Calculated properties

tetragonal manganese arsenide (Mn₂As) in P4/nmm
functional: r2SCAN+rVV10
volume: 15 Å³ per atom
experiment: volume 14.86 Å³/atom (diffraction)

trigonal ZnCd₃Se₂Te₂ in P3m1
functional: HSE06@PBE
calculated smallest direct gap: 0.923 eV

rhombohedral lithium cobalt iron oxide (LiCoFe₄O₈) in R3m
functional: r2SCAN
density: 5.05 g/cm³
cohesive energy: 4.86 eV/atom

rhombohedral nickel vanadium fluoride (NiV₂F₁₂) in R3̄
functional: r2SCAN+U
density: 3.44 g/cm³

tetragonal sodium thallium aluminum sulfide (Na₂TlAlS₄) in I4̄
functional: a calculation of effective masses (r2SCAN on HSE06's structure, without spin-orbit coupling)
hole mass in the lightest direction: 2.03 mₑ
hole mass in the heaviest direction: 2.05 mₑ
holes' distance to the next band at their edge: 0.34 eV
least vertical distance from the electrons' band to the next, near its edge, in r2SCAN: 2.10 eV
holes' least distance to the next band, among the states near their edge: 0.16 eV
distance from the electrons' edge to the other spin's: 0.00 eV

hafnium zirconium oxide (HfZrO₄) in I4₁/a
functional: PBEsol
calculated band gap: 4.3 eV

hexagonal niobium iron boride (NbFeB) in P6̄2m
functional: PBE
largest atomic moment: 0.97 μB
magnetisation: 0.07 T
size of the spin polarisation at Fermi level: 13 %
lead of parallel spins over the best other order: -18 meV per magnetic atom

LaBeO(BO3) in P3
functional: HSE06
calculated band gap: 5.0 eV

cubic Mn-Ni-Zn compound Mn₂NiZn in Fm3̄m
functional: r2SCAN
density: 7.39 g/cm³
cohesive energy: 3.33 eV/atom
states at Fermi level: 0.43 per eV per atom

Mn5S8 in P-3m1
functional: r2SCAN
largest atomic moment: 4.01 μB
magnetisation: 0.62 T
size of the spin polarisation at Fermi level: 95 %
lead of parallel spins over the best other order: -13 meV per magnetic atom

EuScNbB6 in P6mm
functional: r2SCAN
density: 6.19 g/cm³
cohesive energy: 6.22 eV/atom
states at Fermi level: 0.47 per eV per atom

HfAu2Zn in Fm-3m
functional: PET-OMAD-S (machine-learned potential)
lowest optical phonon at the zone centre (negative if imaginary): 85.27 cm⁻¹

tetragonal Y₃Ge₂S₃ in I4/mmm
functional: r2SCAN+rVV10, from the optical spectrum
plasma energy of the free electrons: 4.57 eV

orthorhombic Cs₃H₂F₄I in Amm2
functional: r2SCAN
net magnetic moment: 0.0 μB per atom

orthorhombic iron vanadium oxide (Fe₃VO₆) in Pna2₁
functional: r2SCAN+U
volume: 11 Å³ per atom

trigonal ZnLi₂TeSe in P3m1
functional: r2SCAN
net magnetic moment: 0.0 μB per atom

defect chalcopyrite Ga₂ZnS₄
functional: HSE06
calculated band gap: 3.6 eV

zinc-blende SiGe, at 1.5 GPa
functional: GFN1-xTB (tight binding)
hole mass (harmonic mean over directions): 0.214 m_e

orthorhombic lutetium nickel silicide (LuNiSi₂) in Immm
functional: r2SCAN
shear modulus: 82.9 GPa
Young's modulus: 206 GPa

orthorhombic samarium gallium antimonide (SmGaSb₂) in C222₁
functional: r2SCAN
density: 7.34 g/cm³
energy above competing phases: 84 meV/atom
states at Fermi level: 0.21 per eV per atom
experiment: density 7.467 g/cm³ (orthorhombic, single crystal, calculated from lattice parameters, X-ray)

monoclinic AgSbSe₂ in C2/c
functional: HSE06
calculated band gap: 1.6 eV
experiment: AgSbSe2 (Fm-3m): band gap 0.58 eV (298 K)

tetragonal molybdenum tungsten oxide (MoWO₆) in P4mm, uniaxial strain ε = -1.2% along [110]
functional: PBE
remark: doubtful: the cells may differ in a second way, such as a distortion that only some of them made, so their differences needn't come from the stated change
calculated smallest direct gap: 0.354 eV

tetragonal Ir-Cu-Be compound IrCuBe₂ in P4/mmm
functional: r2SCAN
formation energy: -0.5 eV per atom

trigonal lithium chromium lead sulfide (LiCrPb₆S₂) in P3m1
functional: PBEsol
density: 9.37 g/cm³
states at Fermi level: 0.38 per eV per atom

triclinic NbSbO₄ in P1̄
functional: r2SCAN
density: 5.38 g/cm³
cohesive energy: 5.63 eV/atom
experiment: NbSbO4 (stibiocolumbite, Pna21): density 5.68 g/cm³

Ta3N5 in Cmcm, -3% biaxial strain in the (001) plane
functional: HSE06@PBE
calculated band gap: 2.2 eV

tetragonal scandium indium nitride (ScInN₂) in P4̄m2
functional: LDA
lowest optical phonon at the zone centre (negative if imaginary): 160.7 cm⁻¹

tetragonal B₂AsN in P4̄m2
functional: GFN1-xTB (tight binding)
volume: 10 Å³ per atom

anatase TiO2 in I41/amd, at 1.5 GPa
functional: PET-OMAD-S (machine-learned potential)
remark: without LO-TO splitting
highest zone-center phonon frequency: 618 cm⁻¹
experiment: TiO2 (anatase, I41/amd) at ambient pressure: highest zone-centre phonon 639 cm⁻¹ (powder, Raman)

triclinic Al₃BS₆ in P1
functional: HSE06
volume: 19 Å³ per atom

hexagonal Cs-Au-Hg compound CsAuHg in P6̄m2
functional: optB86b-vdW
density: 8.46 g/cm³
energy above competing phases: 7 meV/atom
states at Fermi level: 0.27 per eV per atom

orthorhombic cesium sodium oxide (CsNaO) in Pmn2₁
functional: r2SCAN+rVV10
net magnetic moment: 0.0 μB per atom